Calculations on Ca₂H₆Mg [#139] with r²SCAN yield a V/N of 11.0 Å^3/atom.

Calculations on ordered Cd₀.₅Zn₀.₅O [#115] with GGA-PBEsol (remark: doubtful) yield a directionally averaged linear coefficient of thermal expansion (CTE) at 300 K of 2.265 ppm/K.

Calculations on Bi₂O₂Se [#139] (+2.25% (001) biaxial strain) with GGA-PBE (remark: doubtful: the gap is so narrow that the bands may be inverted) yield an electron band mass of 0.15 m₀. When unstrained Bi2O2Se (tetragonal anti-ThCr2Si2 type, I4/mmm) is measured, the electron mass is 0.17 m_e (single crystal, in the basal plane, Shubnikov-de Haas).

With PBE+D3(BJ), we obtain for a sheet of MoSeTe [R3m] (4 layers) a cleavage energy of 0.70 J m-2.

With r²SCAN, we obtain for CuRuTi₂ [#99] a unit-cell parameter a of 3.163 Å, a lattice constant c of 5.753 Å, a calculated density of 7.511 g/cc and an average nearest-neighbor distance of 2.575 Å.

Calculations on the (110) facet of Al₃TaTi₂ [#47] (thickness t = 9.2 Å) with GGA-PBEsol yield a surface energy γ of 1.97 J m-2.

Calculations on Al₃CuPd₄ [#229] with GGA-PBEsol yield a net magnetic moment μ of 0.00 μ_B/atom.

With r²SCAN, we obtain for MoNP [#31] a formation energy of -0.47 eV/atom.

With r²SCAN, we obtain for fcc Ni a net magnetic moment μ of 0.71 μ_B/atom. Measurements on Ni (Fm-3m) find a saturation moment per atom of 0.61 μB (fcc).

Calculations on CsPS₄Zn [#82] with PET-OMat-S+D3(BJ) (machine-learned potential) yield a formation energy of -0.67 eV/atom.

With GGA-PBEsol, we obtain for AlBPSb [#156] a V/N of 19.3 Å^3/atom.

Calculations on Ni₂Si₂Sr [#139] with GGA-PBE yield a V/N of 16.8 Å^3/atom.